γ-ZrH [P42/mmc] was studied in r²SCAN, where its V/N equals 13.1 A^3/atom. When ZrH (P42/mmc) is measured, the volume is 13.01 Å³/atom (diffraction).
Within PET-MAD-S 1.6 (machine-learned potential), wurtzite ZnSe (-2% biaxial strain parallel to (0001)) is found to have a V/N of 22.1 A^3/atom. When unstrained ZnSe (P63mc) is measured, the volume is 22.39 Å³/atom (diffraction).
Within r2SCAN+rVV10, Mg2PdIn2 [I4mm] is found to have a V/N of 19.9 A^3/atom.
Within r²SCAN, LuPt2O4 [I41/a] is found to have a V/N of 11.7 A^3/atom.
MoCoAgCu [F-43m] was studied in PET-OMat-S (machine-learned potential), where its V/N equals 13.8 A^3/atom.
Within GGA-PBEsol, rock-salt NaF (under 1.5 GPa pressure) is found to have a V/N of 12.0 A^3/atom. In experiments on NaF (Fm-3m) at ambient pressure, the volume is 12.49 Å³/atom (341 K, diffraction).
Within PET-MAD-S 1.6 (machine-learned potential), TlSe-type TlInTe2 is found to have a V/N of 34.1 A^3/atom. Measurements on it find a volume of 32.28 Å³/atom (diffraction).
CaRh6As4 [P-6m2] was studied in r²SCAN, where its V/N equals 15.5 A^3/atom. In the lab, CaRh6As4 (P-6m2) shows a volume of 15.33 Å³/atom (diffraction).
Cu3AgBr4 [Pm-3m] was studied in GGA-PBEsol, where its V/N equals 19.6 A^3/atom.
RbAgTa2O6 [R3] was studied in r²SCAN, where its V/N equals 16.6 A^3/atom.
hcp Zn (-2.4% biaxial strain parallel to (0001)) was studied in PBEsol+D3(BJ), where its V/N equals 13.0 A^3/atom. In the lab, unstrained Zn (P63/mmc) shows a volume of 15.21 Å³/atom (diffraction).
Within r²SCAN, K2CuSb [Cmcm] is found to have a V/N of 32.5 A^3/atom.
WIr2Al [P4/mmm] was studied in PET-MAD-S 1.6 (machine-learned potential), where its V/N equals 14.2 A^3/atom.
Within r²SCAN, rock-salt InTe (under 6 GPa pressure) is found to have a V/N of 27.3 A^3/atom. Experiment gives InTe (Fm-3m) at ambient pressure a volume of 29.22 Å³/atom (diffraction).
Within PET-OMAD-S+D3(BJ) (machine-learned potential), hexagonal La2O2S [P-3m1] (+1.5% biaxial strain parallel to (0001)) is found to have a V/N of 19.4 A^3/atom. Measurements on unstrained La2O2S (P-3m1) find a volume of 19.70 Å³/atom (diffraction).
Ag2SnTe2 [P2/c] was studied in r2SCAN+rVV10, where its V/N equals 27.2 A^3/atom.
Within r²SCAN, phase III KNO3 is found to have a V/N of 15.1 A^3/atom. In the lab, it shows a volume of 15.04 Å³/atom (123 K, diffraction).
CdGa2O4 [Cmcm] was studied in r²SCAN, where its V/N equals 10.3 A^3/atom.
Within PBE+D4, LiNO3 [R-3c] (+1.6% biaxial strain parallel to (0001)) is found to have a V/N of 10.1 A^3/atom.
Within rSCAN, CoOsAl2 [P4/mmm] is found to have a V/N of 12.5 A^3/atom.
Within MACE-MPA-0+D3(BJ) (machine-learned potential), wurtzite BP (+1.6% biaxial strain parallel to (11-20)) is found to have a V/N of 11.7 A^3/atom. Experiment gives unstrained BP (F-43m) a volume of 11.68 Å³/atom (diffraction).
Within r2SCAN+rVV10, Rb2PtAs2 [Cmcm] is found to have a V/N of 28.9 A^3/atom.
Within PET-MAD-S 1.6 (machine-learned potential), cubic Li2S is found to have a V/N of 15.3 A^3/atom. Measurements on it find a volume of 15.62 Å³/atom (diffraction).
CsCl-type RuTi was studied in r²SCAN, where its V/N equals 14.4 A^3/atom. When it is measured, the volume is 14.42 Å³/atom (diffraction).
NbAl3 [I4/mmm] was studied in r²SCAN, where its V/N equals 15.7 A^3/atom.
Within r²SCAN, Be4BP [I4_1/amd] is found to have a V/N of 9.6 A^3/atom.
Within r²SCAN, LiVN2 [R-3m] is found to have a V/N of 8.7 A^3/atom.
Within r²SCAN, Li2B11C3 [Cm] is found to have a V/N of 7.0 A^3/atom.
Within r2SCAN+rVV10, NiO2 [Cmce] is found to have a V/N of 9.8 A^3/atom.
Within PBEsol+D3, GaInP2 [P3m1] is found to have a V/N of 22.8 A^3/atom.
LaBeSiSb [P4/nmm] was studied in r2SCAN+rVV10, where its V/N equals 21.8 A^3/atom.
InGaAl2AsP2Sb [Pm] ((2,2) superlattice) was studied in GGA-PBEsol, where its V/N equals 24.2 A^3/atom.